DFT results

| Crystal | Space group | Case | Method | Remark | Result | experiment |
|---|---|---|---|---|---|---|
| BaPd5 | P6/mmm, No. 191 | (0001) slab, terminated by BaPd2 over 3 Pd and, on the other side, terminated by 3 Pd over BaPd2 | r²SCAN | - | mean surface excess energy per unit area 1.40 J/m2; isotropic part of the mean tensile surface stress 1.3 N/m | - |
| thenardite (sodium sulfate) | Fddd, No. 70 | - | r²SCAN | - | highest zone-centre vibrational wavenumber excluding the longitudinal-optical (LO) shift 1159 cm-1; strongest IR line intensity at 770–1250 cm⁻¹ normalized to the sum over the entire spectrum 26 %; band strength A of the most intense infrared absorption within 770–1250 cm⁻¹ 712 km/mol per formula unit; summed intensity of all IR-active modes within 770–1250 cm⁻¹ per unit volume 23.61 km/mol per Å³; wavenumber of the most intense infrared band in the 770–1250 cm⁻¹ region 1127 cm-1 | highest zone-centre phonon = 1154 cm⁻¹ (thenardite, Raman spectroscopy) |
| Gd3Y13O24 | C2, No. 5 | - | r²SCAN | - | electron band mass 0.63 mₑ | - |
| SrNa2SiSSe3 | Cm, No. 8 | - | PBEsol | without LO-TO splitting | highest phonon wavenumber at q = 0 (without LO–TO splitting) 487 cm-1 | - |
| Ca3CdNb2O9 | P-3m1, No. 164 | - | r²SCAN | - | cell volume per atom 13.8 Å³ per atom | - |
| ScRu2Si2 | I4/mmm, No. 139 | - | r²SCAN | - | Drude plasma frequency 4.60 eV; square root of the mean-square Fermi velocity 5.22 ×10⁵ m/s; ρ_0 × λ 12.7 ×10⁻¹⁶ Ω m²; minimum unscreened plasma frequency 4.26 eV; ħω_p (max) 5.21 eV; ρλ along the most favorable axis 9.73 ×10⁻¹⁶ Ω m² | - |
| Sc12Fe6Sn | Im-3, No. 204 | - | r²SCAN | - | Curie temperature 522 K; mean-field ordering temperature 945 K; T_CW 945 K; width of the magnon spectrum 611 meV | - |
| Ag2HgSiSe2S2 | C2, No. 5 | - | r²SCAN + spin-orbit coupling | The undoped crystal's own electrons and holes change the coefficient by 10 μV/K or more up to 10¹⁸ per cm³ at 600 K and up to 10¹⁹ at 900 K, and the second set's often at heavier doping and lower temperature too. Those values, of which some even have their sign reversed, hang on the gap, and on giving electrons and holes the same relaxation time. r2SCAN usually makes a gap too narrow. HSE06 gives these bands a gap of 1.25 eV | intrinsic conductivity normalised by the scattering time τ along the axis of highest σ at 600 K 0.014 ×10¹⁸ per Ω m s; intrinsic conductivity normalised by the scattering time τ along the axis of highest σ at 900 K 0.19 ×10¹⁸ per Ω m s; relaxation-time-normalized conductivity at 600 K (undoped, second-highest principal value) 0.013 ×10¹⁸ per Ω m s; relaxation-time-normalized conductivity at 900 K (undoped, second-highest principal value) 0.19 ×10¹⁸ per Ω m s; undoped σ/τ along the least conducting axis at 600 K 0.0080 ×10¹⁸ per Ω m s; undoped σ/τ along the least conducting axis at 900 K 0.11 ×10¹⁸ per Ω m s | - |
| AlBC | P-6m2, No. 187 | - | r²SCAN | - | electron occupation of the 3p subshell per aluminum atom 1.8; electron occupation of the 2p subshell per boron atom 2.2; electron occupation of the 2p subshell per carbon atom 3.5; occupied C 2p band center relative to the Fermi level -4.48 eV | - |
| SrPd2Au10 | Fmmm, No. 69 | - | r²SCAN | - | V_zz at the Sr nucleus -1.79 ×10²¹ V/m²; η_Q(Sr) 0.73; unsigned quadrupole coupling constant (QCC) of Sr 13.2 MHz; highest-frequency Sr NQR line 2.10 MHz; V_zz at the Pd nucleus -5.55 ×10²¹ V/m²; η_Q(Pd) 0.56 | - |
| Ca[B(OH)4]2·2H2O | P2/c, No. 13 | - | r²SCAN+rVV10 | - | bulk/shear modulus ratio 1.96; longitudinal speed of sound 5.74 km s⁻¹; sound velocity v_T (shear mode) 3.16 km s⁻¹; average elastic wave velocity v_m 3.52 km s⁻¹; Debye temperature T_D 529 K; amorphous limit of the lattice thermal conductivity 1.7 W/m-K | - |
| tetragonal CuAl2 (101)/hexagonal MoSe2 (0001) interface | - | - | r²SCAN+rVV10 | this method failed a lab check: work of separation | work of separation W_sep 0.403 J/m2 | - |